Formula  Symmetry  Case  measured  Theory  Remark  Result
Li3LuP2  P-3m1, No. 164  -  -  r²SCAN  -  K_0 67 GPa
Dion–Jacobson LaO7RbTa2  -  -  -  HSE06  -  calculated lowest direct bandgap 4.06 eV
In2AlN3  I-4m2  -  -  r²SCAN  -  calculated bandgap 0.87 eV
BN  F-43m, No. 216  (110) biaxial strain, ε = -2%  -  PBE  -  electron band mass 0.38 m₀
ordered ScIn0.5Ga0.5  Fm-3m, No. 225  -  -  r²SCAN  -  cell volume per atom 20.6 Å³ per atom
stishovite (O2Si)  P42/mnm, No. 136  -  -  PBEsol  doubtful  energy per atom referenced to the P3121 structure 59.09 meV atom⁻¹
CaAg  Cmcm  (001) surface, 4.6 Å film  -  LDA  doubtful: it includes the strain energy of another functional's geometry  surface energy γ 0.84 J/m^2
WMoS4  Cm  sheet, 2 layers  -  MACE-MPA-0+D3(BJ) (machine-learned potential)  -  energy of cleavage 0.53 J/m^2
Ca2EuP3Pt3  P-62m, No. 189  -  -  r2SCAN+rVV10  -  K_0 105 GPa
zinc-blende CdS(110) surface  F-43m, No. 216  6.2 Å thick  CdS (P63mc): surface electron affinity = 4.5 eV  PBEsol  -  surface EA 4.12 eV
Ta2NbC3  P-3m1  neutral Nb vacancy, 24-atom cell, from the pure elements  -  SevenNet-0 (machine-learned potential)  -  formation energy 3.20 eV
YNiB4  I4/mmm  -  -  r²SCAN  -  ρ_calc 5.28 g/cm³; ΔE vs. competing phases -32 meV atom⁻¹; cohesive energy 6.22 eV per atom; N(E_F) 0.28 per eV per atom
O3SiSr  Pm-3m, No. 221  -  -  r2SCAN+rVV10  -  magnetic moment per atom 0.00 μB per atom
LaRhSi3  I4mm, No. 107  in the LaRhGe3 lattice  -  PBEsol  -  electrical resistivity at 300 K 37.2 μΩ cm
fergusonite LuO4Ta  C2/c, No. 15  -  LuO4Ta (P2/c): volume = 11.92 Å³/atom (diffraction)  r2SCAN+rVV10  -  cell volume per atom 11.7 Å³ per atom
BaPb3S4  R-3m  -  -  r²SCAN  -  cell volume per atom 28.2 Å³ per atom
LuP2Pt2Sr  P-3m1, No. 164  -  -  r²SCAN  -  formation energy from the elements -1.35 eV per atom
ZnZr2  I4/mmm, No. 139  -  -  PBEsol  -  cell volume per atom 19.7 Å³ per atom
ClK  -  -  volume = 31.08 Å³/atom (298 K, diffraction)  PBEsol  -  cell volume per atom 30.5 Å³ per atom
Cu3Ni5  I4/mmm, No. 139  -  -  PBE  -  formation energy from the elements 0.04 eV per atom
wurtzite AlP  P63mc  (11-20) surface, 3.9 Å film  bulk AlP (cubic, F-43m): band gap = 2.4 eV (298 K)  PBEsol  -  calculated bandgap 2.16 eV
BaSn  Pm-3m, No. 221  -  -  r2SCAN+rVV10  -  ρ_calc 5.70 g/cm³; ΔE vs. competing phases 217 meV atom⁻¹; cohesive energy 3.50 eV per atom; N(E_F) 0.61 per eV per atom
As2O7Zn2  C2/m, No. 12  -  -  HSE06  -  magnetic moment per atom 0.00 μB per atom
orthorhombic Ba2O4Si  Pnma, No. 62  -  -  HSE06  -  calculated bandgap 6.42 eV